Simulation summary

Within rev-vdW-DF2, TlGeCl₃ (space group R3c, no. 161) is found to have a volume of 29.0 Å³/atom.

Within HSE, K₂SrBr₃Cl (space group C2, no. 5) is found to have a calculated band gap of 5.49 eV.

Within r²SCAN, TaNi6Al (space group P4/mmm) is found to have a calculated band gap of 0.00 eV.

Within GGA-PBE, WRuGe₂ (space group Fm-3m, no. 225) is found to have a lowest optical phonon at the zone centre (negative if imaginary) of 55.52 cm⁻¹.

Within GGA-PBEsol, MgZn₂SSe₂ (space group I-4m2, no. 119) is found to have an elastic constant C13 of 52.45 GPa, an elastic constant C33 of 85.65 GPa, an elastic constant C44 of 28.70 GPa, a Poisson's ratio (Hill average) of 0.336, a longitudinal speed of sound in a polycrystal of 4.684 km/s and a transverse speed of sound in a polycrystal of 2.329 km/s.

TaH (space group Cccm, no. 66) was studied in r²SCAN, where its formation energy equals -0.21 eV/atom.

WVC (space group I-4m2, no. 119) was studied in GGA-PBEsol, where its volume equals 11.6 Å³/atom.

Within r²SCAN, AgSnF8 (space group C2/m) is found to have a density of 4.59 g/cm³, an energy above competing phases of 53 meV/atom and a cohesive energy of 3.04 eV/atom.

Within GGA-PBEsol, Sn dissolved in Cu at 360°C under +0.6 GPa (remark: positive pressure is hydrostatic tension) is found to have a solute-vacancy binding energy of 0.363 eV, a solute's relaxation volume of 10.0 Å³ and an attempt frequency of 3.15 THz.

Within r²SCAN, NaNCO (space group R3m, no. 160) is found to have a mean electron effective mass of 0.63 m_e.

K₃Au₂ (space group Pnma, no. 62) was studied in GGA-PBE, where its volume equals 39.7 Å³/atom.

ordered AlAs₀.₅P₀.₅ (space group P-4m2, no. 115) was studied in PET-OMat-S (machine-learned potential), where its mean lattice thermal conductivity at 300 K equals 53.49 W/(m K), its lattice thermal conductivity across the c axis at 300 K equals 57.65 W/(m K), its lattice thermal conductivity along the c axis at 300 K equals 45.16 W/(m K) and its mean lattice thermal conductivity at 300 K with a single isotope of each element equals 53.49 W/(m K).

LT-TiPtGe was studied in GGA-PBEsol, where its lowest optical phonon at the zone centre (negative if imaginary) equals 198.3 cm⁻¹, its mean lattice thermal conductivity at 300 K equals 27.40 W/(m K) and its mean lattice thermal conductivity at 300 K with a single isotope of each element equals 28.23 W/(m K).

Within revPBE, half-Heusler HfNiSn (+3.6% biaxial strain parallel to (001)) is found to have a calculated band gap of 0.17 eV. When HfNiSn (F-43m) is measured, the band gap is 0.49 eV (roughly, above 200 K, from the activation of conduction, on a single crystal).

Within r²SCAN, Be7BAs3 (space group Amm2) is found to have a density of 3.73 g/cm³, a cohesive energy of 3.83 eV/atom and a states at Fermi level of 0.037 per eV per atom.

ordered Sc₀.₇₅Ga₀.₂₅N (space group I4/mmm, no. 139) was studied in PET-OMAD-S (machine-learned potential), where its elastic constant C44 equals 159.6 GPa, its Poisson's ratio (Hill average) equals 0.206, its longitudinal speed of sound in a polycrystal equals 8.877 km/s, its transverse speed of sound in a polycrystal equals 5.404 km/s and its elastic Debye temperature equals 804.7 K.

Mg₈SiTe (space group P4mm, no. 99) was studied in r²SCAN, where its density equals 2.60 g/cm³, its energy above competing phases equals 252 meV/atom, its cohesive energy equals 2.08 eV/atom and its states at Fermi level equals 0.37 per eV per atom.

Ni₃HgSnS₂ (space group R-3m, no. 166) was studied in r²SCAN, where its formation energy equals -0.36 eV/atom.

LuHBr (space group P4/nmm) was studied in r2SCAN+rVV10, where its least plasma energy over polarisations equals 1.27 eV, its share of sunlight that a flat surface absorbs equals 68 %, its plasmonic quality −ε1/ε2 at 633 nm equals 0.00, its reflectance at 633 nm equals 26 % and its share of daylight that a film 10 nm thick passes equals 51 %.

Within GW (G₀W₀@PBE), YGaAl₂N₄ (space group P3m1, no. 156) (under uniaxial strain of -3% in the [0001] direction, other dimensions fixed) is found to have a calculated smallest direct gap of 3.710 eV.

PdTeSe (space group P-3m1) was studied in isotropic Eliashberg theory in PBEsol, where its superconducting temperature by isotropic Eliashberg theory equals 0.8 K.

Hg₃SnF₆ (space group P-1, no. 2) was studied in r2SCAN+rVV10, where its formation energy equals -1.94 eV/atom.

Within RPBE, Ge2SnSiO8 (space group P1) (1 + 1 superlattice) is found to have a volume of 16.5 Å³/atom.

Within r2SCAN+rVV10, hexagonal Sb₂Te is found to have a density of 6.46 g/cm³, an energy above competing phases of 5 meV/atom, a cohesive energy of 2.77 eV/atom and a states at Fermi level of 0.05 per eV per atom.